First-principles data

## Al<sub>2</sub>Pd<sub>2</sub>Sc in C2/m, no. 12
PBEsol+DMFT results
Sommerfeld coefficient γ: 4.415 mJ/(mol K²)

## Co<sub>5</sub>GaSc<sub>2</sub>Si<sub>2</sub> in P4/mbm, no. 127
r²SCAN results
convex hull distance ΔE<sub>hull</sub>: 99 meV atom⁻¹
cohesive energy of the solid: 4.81 eV/atom
DOS at E<sub>F</sub>: 0.43 per eV per atom
band value of the electronic specific heat coefficient: 10.1 mJ/(mol K²)
mass density: 6.45 g cm⁻³

## YbAuIn in P-62m
r²SCAN results
convex hull distance ΔE<sub>hull</sub>: 0.0 meV atom⁻¹
cohesive energy of the solid: 3.42 eV/atom
DOS at E<sub>F</sub>: 0.95 per eV per atom
band value of the electronic specific heat coefficient: 6.72 mJ/(mol K²)
mass density: 11.66 g cm⁻³
spin-orbit-corrected formation energy per atom: -0.834 eV/atom

## Mg7In4 in P-6m2
r²SCAN results
convex hull distance ΔE<sub>hull</sub>: 11 meV atom⁻¹
cohesive energy of the solid: 2.08 eV/atom
DOS at E<sub>F</sub>: 0.26 per eV per atom
band value of the electronic specific heat coefficient: 6.8 mJ/(mol K²)
mass density: 4.06 g cm⁻³

## Hf2MoZn in P4/mmm
r²SCAN results
convex hull distance ΔE<sub>hull</sub>: 6 meV atom⁻¹
cohesive energy of the solid: 5.15 eV/atom
DOS at E<sub>F</sub>: 0.81 per eV per atom
band value of the electronic specific heat coefficient: 7.68 mJ/(mol K²)
mass density: 11.83 g cm⁻³
spin-orbit-corrected formation energy per atom: -0.200 eV/atom

## ordered Ba<sub>0.75</sub>Sr<sub>0.25</sub>Te in Cmmm, no. 65
r²SCAN+rVV10 results
S<sub>vib</sub> at 50 K: 19.2 J/(mol K)
S<sub>vib</sub> at 100 K: 45.8 J/(mol K)
S<sub>vib</sub> at 200 K: 78.0 J/(mol K)
S<sub>vib</sub> at 298 K: 97.4 J/(mol K)
S<sub>vib</sub> at 600 K: 132.0 J/(mol K)
S<sub>vib</sub> at 1000 K: 157.4 J/(mol K)

## Sc5Ir2In4 in Pbam
r²SCAN results
convex hull distance ΔE<sub>hull</sub>: 0.0 meV atom⁻¹
cohesive energy of the solid: 4.78 eV/atom
DOS at E<sub>F</sub>: 0.44 per eV per atom
band value of the electronic specific heat coefficient: 11.4 mJ/(mol K²)
mass density: 7.88 g cm⁻³
spin-orbit-corrected formation energy per atom: -0.776 eV/atom

## In<sub>2</sub>N<sub>2</sub>NbTi<sub>3</sub> in P3m1, no. 156
PBEsol+DMFT at 600 K with a fixed double counting results
relative DMFT spectral weight of the magnetic ions at the poorer gap edge (taken as 0 for no gap or a gap set by a wide band): 0.00 %
electronic heat capacity coefficient by DMFT: 15.60 mJ/(mol K²)

## amorphous B55N23H22 at 2.413 g/cm³
r²SCAN+rVV10 results
remark: a learned potential made the glass
S<sub>vib</sub> at T = 300 K: 0.649 k_B per atom
E<sub>ZPE</sub>: 174 meV atom⁻¹

## CuGaLiMg in F-43m, no. 216
r²SCAN, harmonic results
upper bound over lower bound of the lowest forbidden phonon frequency range (DFT-r2SCAN, 1 if there is none): 1.28
zero-point vibrational energy (ZPVE) from the r2SCAN meta-GGA: 40.1 meV atom⁻¹
phonon entropy at 298 K calculated with r2SCAN: 116.8 J/(mol K)

## As<sub>2</sub>BaCa<sub>2</sub> in P-3m1, no. 164
GGA-PBEsol results
lowest Γ-point phonon frequency excluding acoustic modes (imaginary reported as negative): 75.63 cm^-1
orientation-averaged linear thermal expansion coefficient α<sub>L</sub>(300 K): 12.80 ppm/°C
Grüneisen parameter at 300 K: 1.171
C<sub>p</sub>(300 K): 121.60 J/(mol K)
entropy at 298.15 K: 196.40 J/(mol K)

## Ni<sub>2</sub>SnZr<sub>2</sub> in P4<sub>2</sub>/mnm, no. 136
r²SCAN results
convex hull distance ΔE<sub>hull</sub>: 37 meV atom⁻¹
cohesive energy of the solid: 5.39 eV/atom
DOS at E<sub>F</sub>: 0.54 per eV per atom
band value of the electronic specific heat coefficient: 6.40 mJ/(mol K²)
mass density: 8.16 g cm⁻³
spin-orbit-corrected formation energy per atom: -0.598 eV/atom

## BaPtSnZn<sub>2</sub> in I4mm, no. 107
r²SCAN results
convex hull distance ΔE<sub>hull</sub>: 91 meV atom⁻¹
cohesive energy of the solid: 3.35 eV/atom
DOS at E<sub>F</sub>: 0.42 per eV per atom
band value of the electronic specific heat coefficient: 4.95 mJ/(mol K²)
mass density: 8.32 g cm⁻³
spin-orbit-corrected formation energy per atom: -0.550 eV/atom

## P2S7 in P-1
r²SCAN+rVV10 results
constant-volume heat capacity (Cv, 50 K): 51.3 J/(mol K)
constant-volume heat capacity (Cv, 100 K): 100.8 J/(mol K)
constant-volume heat capacity (Cv, 200 K): 159.3 J/(mol K)
constant-volume heat capacity (Cv, 298 K): 186.3 J/(mol K)
constant-volume heat capacity (Cv, 600 K): 213.3 J/(mol K)
constant-volume heat capacity (Cv, 1000 K): 220.5 J/(mol K)

## MnV2Se4 in C2/m
r²SCAN results
S<sub>vib</sub> at 50 K: 18.9 J/(mol K)
S<sub>vib</sub> at 100 K: 72.8 J/(mol K)
S<sub>vib</sub> at 200 K: 165.2 J/(mol K)
S<sub>vib</sub> at 298 K: 228.9 J/(mol K)
S<sub>vib</sub> at 600 K: 347.2 J/(mol K)
S<sub>vib</sub> at 1000 K: 435.4 J/(mol K)

## a-B–N (74 at.% B and 26 at.% N, 2.911 g/cm3)
r²SCAN+rVV10 results
remark: a learned potential made the glass
S<sub>vib</sub> at T = 300 K: 0.712 k_B per atom
E<sub>ZPE</sub>: 137 meV atom⁻¹

## Hf<sub>2</sub>N<sub>3</sub>Y<sub>2</sub> in C2/m, no. 12
r²SCAN results
convex hull distance ΔE<sub>hull</sub>: 45 meV atom⁻¹
cohesive energy of the solid: 6.72 eV/atom
DOS at E<sub>F</sub>: 0.29 per eV per atom
band value of the electronic specific heat coefficient: 4.83 mJ/(mol K²)
mass density: 9.03 g cm⁻³
spin-orbit-corrected formation energy per atom: -1.670 eV/atom

## a-ZrLaHfNbO<sub>x</sub> (Zr:La:Hf:Nb = 38:29:19:14)
r²SCAN+rVV10 results
remark: a learned potential made the glass
S<sub>vib</sub> at T = 300 K: 2.51 k_B per atom
E<sub>ZPE</sub>: 64.2 meV atom⁻¹

## Ba6Sc2W3O18 in R-3m
r²SCAN results
constant-volume heat capacity (Cv, 50 K): 125 J/(mol K)
constant-volume heat capacity (Cv, 100 K): 287 J/(mol K)
constant-volume heat capacity (Cv, 200 K): 484 J/(mol K)
constant-volume heat capacity (Cv, 298 K): 580 J/(mol K)
constant-volume heat capacity (Cv, 600 K): 679 J/(mol K)
constant-volume heat capacity (Cv, 1000 K): 708 J/(mol K)

## GaNi<sub>2</sub>Si in P4/mmm, no. 123
r²SCAN results
convex hull distance ΔE<sub>hull</sub>: 100 meV atom⁻¹
cohesive energy of the solid: 4.57 eV/atom
DOS at E<sub>F</sub>: 0.24 per eV per atom
band value of the electronic specific heat coefficient: 2.24 mJ/(mol K²)
mass density: 7.83 g cm⁻³

## Cu<sub>2</sub>GaHf in P6<sub>3</sub>/mmc, no. 194
r²SCAN results
convex hull distance ΔE<sub>hull</sub>: 26 meV atom⁻¹
cohesive energy of the solid: 4.57 eV/atom
DOS at E<sub>F</sub>: 0.37 per eV per atom
band value of the electronic specific heat coefficient: 3.52 mJ/(mol K²)
mass density: 10.5 g cm⁻³
spin-orbit-corrected formation energy per atom: -0.323 eV/atom

## Ca2Pd2Al in Immm
r²SCAN results
convex hull distance ΔE<sub>hull</sub>: 12 meV atom⁻¹
cohesive energy of the solid: 3.97 eV/atom
DOS at E<sub>F</sub>: 0.41 per eV per atom
band value of the electronic specific heat coefficient: 4.85 mJ/(mol K²)
mass density: 4.89 g cm⁻³

## EuCo2Si2 in I4/mmm
r²SCAN results
convex hull distance ΔE<sub>hull</sub>: 0.0 meV atom⁻¹
cohesive energy of the solid: 4.77 eV/atom
DOS at E<sub>F</sub>: 0.68 per eV per atom
band value of the electronic specific heat coefficient: 8.00 mJ/(mol K²)
mass density: 7.09 g cm⁻³
experimental value: Sommerfeld coefficient = 9.6 mJ/(mol K²) (on a single crystal)

## B<sub>2</sub>W in R-3m, no. 166
r²SCAN results
lowest Γ-point phonon frequency excluding acoustic modes (imaginary reported as negative): 411.6 cm^-1
orientation-averaged linear thermal expansion coefficient α<sub>L</sub>(300 K): 4.109 ppm/°C
linear thermal expansivity normal to the c-axis at 300 K: 4.291 ppm/°C
c-axis coefficient of thermal expansion (CTE) at 300 K: 3.743 ppm/°C
Grüneisen parameter at 300 K: 1.411
C<sub>p</sub>(300 K): 48.15 J/(mol K)
experimental value: B2W (P63/mmc): linear thermal expansion coefficient = 3.6 10⁻⁶/K (in the basal plane, 300 K, high-temperature X-ray powder diffraction), linear thermal expansion coefficient = 4.2 10⁻⁶/K (along c, 300 K, high-temperature X-ray powder diffraction)

## AsGePd<sub>3</sub> in Pmc2<sub>1</sub>, no. 26
r²SCAN results
convex hull distance ΔE<sub>hull</sub>: 106 meV atom⁻¹
cohesive energy of the solid: 4.16 eV/atom
DOS at E<sub>F</sub>: 0.36 per eV per atom
band value of the electronic specific heat coefficient: 4.30 mJ/(mol K²)
mass density: 8.76 g cm⁻³

## Sc6Co16Si7 in Fm-3m
r²SCAN results
convex hull distance ΔE<sub>hull</sub>: 0.0 meV atom⁻¹
cohesive energy of the solid: 5.11 eV/atom
DOS at E<sub>F</sub>: 0.67 per eV per atom
band value of the electronic specific heat coefficient: 45.8 mJ/(mol K²)
mass density: 6.38 g cm⁻³

## La3In3AlGe2 in P-62m
r²SCAN results
convex hull distance ΔE<sub>hull</sub>: 75 meV atom⁻¹
cohesive energy of the solid: 4.05 eV/atom
DOS at E<sub>F</sub>: 0.38 per eV per atom
band value of the electronic specific heat coefficient: 8.01 mJ/(mol K²)
mass density: 6.76 g cm⁻³

## AgRb<sub>2</sub>Se<sub>4</sub>V in Fddd, no. 70
r²SCAN+rVV10 results
S<sub>vib</sub> at 50 K: 73.6 J/(mol K)
S<sub>vib</sub> at 100 K: 160.0 J/(mol K)
S<sub>vib</sub> at 200 K: 274.4 J/(mol K)
S<sub>vib</sub> at 298 K: 348.8 J/(mol K)
S<sub>vib</sub> at 600 K: 484.0 J/(mol K)
S<sub>vib</sub> at 1000 K: 585.6 J/(mol K)

## a-Ge–Se–S (5 at.% Ge, 24 at.% Se and 71 at.% S)
r²SCAN+rVV10 results
remark: a learned potential made the glass
S<sub>vib</sub> at T = 300 K: 4.27 k_B per atom
E<sub>ZPE</sub>: 38.4 meV atom⁻¹

## AlAsIn<sub>2</sub>Se<sub>3</sub> in Cm, no. 8
r²SCAN+rVV10 results
constant-volume heat capacity (Cv, 50 K): 63.7 J/(mol K)
constant-volume heat capacity (Cv, 100 K): 112.7 J/(mol K)
constant-volume heat capacity (Cv, 200 K): 151.2 J/(mol K)
constant-volume heat capacity (Cv, 298 K): 163.1 J/(mol K)
constant-volume heat capacity (Cv, 600 K): 171.5 J/(mol K)
constant-volume heat capacity (Cv, 1000 K): 173.6 J/(mol K)

## Sn<sub>2</sub>V<sub>3</sub>W<sub>3</sub> in R32, no. 155
r²SCAN results
convex hull distance ΔE<sub>hull</sub>: 145 meV atom⁻¹
cohesive energy of the solid: 5.52 eV/atom
DOS at E<sub>F</sub>: 0.44 per eV per atom
band value of the electronic specific heat coefficient: 8.32 mJ/(mol K²)
mass density: 12.4 g cm⁻³
spin-orbit-corrected formation energy per atom: 0.047 eV/atom

## Ag<sub>3</sub>Fe<sub>5</sub>O<sub>10</sub>Se<sub>4</sub>Sr<sub>6</sub> in C222, no. 21
r²SCAN results
convex hull distance ΔE<sub>hull</sub>: 72 meV atom⁻¹
cohesive energy of the solid: 4.78 eV/atom
DOS at E<sub>F</sub>: 0.31 per eV per atom
band value of the electronic specific heat coefficient: 20.4 mJ/(mol K²)
mass density: 5.94 g cm⁻³